Simulation summary

silver chromium diselenide (space group R3m) was studied in r2SCAN, where its Ag RMS displacement per axis at 0 K equals 0.070 Å, its Cr RMS displacement per axis at 0 K equals 0.043 Å and its Se RMS displacement per axis at 0 K equals 0.041 Å.

Ag₃S₃SeV (space group R3m) was studied in LDA+U, where its lowest zone-center optical phonon frequency (negative if imaginary) equals 43.76 cm⁻¹.

Within PBEsol, a C₂CrNb₂W(1 1 0) slab (space group P4mm) (6.7 Å thick) is found to have a WF of 4.42 eV.

C₈H₈OS₂ (space group P1̄) (under biaxial strain of +1.5% in the (001) plane) was studied in r²SCAN+D3(BJ), where its strain-induced change in total energy equals 0.250 meV per atom and its mean in-plane stress (negative in compression) equals 0.278 GPa.

CaCO3 (space group Imm2) was studied in HSE06 (remark: doubtful: two programs disagree under PBEsol), where its calculated band gap equals 6.60 eV.

In experiments on BaCrO4 (Pnma), the bulk modulus is 53.3 GPa (powder, synchrotron X-ray diffraction in a diamond-anvil cell with helium). Within r²SCAN0, BaCrO4 (space group Pnma) is found to have a bulk elastic modulus of 56 GPa.

AuNi₄Tb (space group F4̄3m) was studied in r2SCAN, where its number of electrons in occupied 5d states per Tb atom equals 2.6, its occupied Tb 5d band center relative to the Fermi level equals -2.77 eV, its number of electrons in occupied 3d states per Ni atom equals 8.9, its occupied Ni 3d band center relative to the Fermi level equals -1.58 eV, its number of electrons in occupied 5d states per Au atom equals 9.6 and its occupied Au 5d band center relative to the Fermi level equals -4.65 eV.

Negative charge carriers (e⁻) in ordered Sr₀.₅Ca₀.₅O₂ (space group C2) was studied in r²SCAN with spin–orbit coupling, where its thermopower at 300 K for a doping level of 1e+18 cm⁻³ equals -625 μV/K, its thermopower at 300 K for a doping level of 1e+19 cm⁻³ equals -427 μV/K, its thermopower at 300 K for a doping level of 1e+20 cm⁻³ equals -233 μV/K and its thermopower at 300 K for a doping level of 1e+21 cm⁻³ equals -73 μV/K.

FeNi₂Ti (space group P4/mmm) was studied in r2SCAN, where its Vzz at the Ni nucleus equals 1.69 ×10²¹ V/m², its electric field gradient asymmetry η at the nickel nucleus equals 0.50, its absolute value of eQV_zz/h at the nickel nucleus equals 6.63 MHz and its highest ν_NQR(Ni) equals 3.45 MHz.

Within HSE06, Cl₂F₄K₂Mn (space group I4/mmm) is found to have a calculated band gap of 3.17 eV.

Within r²SCAN+rVV10 shifted to the HSE06 gap, C₁₂H₂₂N₂O₂S₂ (space group P1̄) is found to have a long-wavelength limit of the optical refractive index n∞ of 1.69, a high-frequency relative permittivity of 2.86, a n(589 nm) of 1.71, a birefringence Δn at long wavelengths of 0.119, an optical anisotropy Δn (589 nm) of 0.131 and a Vd of 46.

The point defect Seᵢ in PSScSe₃ (space group P1̄) (under the most favorable growth conditions for the defect) was studied in r²SCAN+rVV10 with HSE06 band edges (remark: further charges may be stable), where its defect formation energy E^f for a mid-gap Fermi level equals 1.30 eV.

Valence-band holes in BeHg₃Te₄ (space group P4̄3m) was studied in HSE06 with spin–orbit coupling, where its largest ratio of power factor to scattering time at 900 K with a thermopower of at least 100 μV/K in magnitude equals 34 ×10¹⁰ W/(m K² s).

ZrTi2AgN (space group P4/mmm) was studied in r2SCAN, where its plasma energy ħω_p equals 2.65 eV, its RMS Fermi velocity equals 3.15 ×10⁵ m/s, its product of resistivity and mean free path equals 23.6 ×10⁻¹⁶ Ω m², its minimum plasma frequency equals 2.33 eV, its ωp,max equals 2.80 eV and its ρλ product along the best axis equals 20.9 ×10⁻¹⁶ Ω m².

Within HSEsol, Ge₃MoSiW (space group Cm) (under uniaxial strain of +0.5% in the [100] direction) is found to have a V/N of 14.3 Å3/atom.

CoF₄Mg (space group I4₁md) was studied in r²SCAN+U, where its 298 K rms displacement ⟨u_c²⟩^(1/2) of magnesium atoms equals 0.073 Å, its u_rms of Mg perpendicular to c at 298 K equals 0.083 Å, its 298 K rms displacement ⟨u_c²⟩^(1/2) of cobalt atoms equals 0.069 Å, its u_rms of Co perpendicular to c at 298 K equals 0.081 Å, its 298 K rms displacement ⟨u_c²⟩^(1/2) of fluorine atoms equals 0.086 Å and its u_rms of F perpendicular to c at 298 K equals 0.105 Å.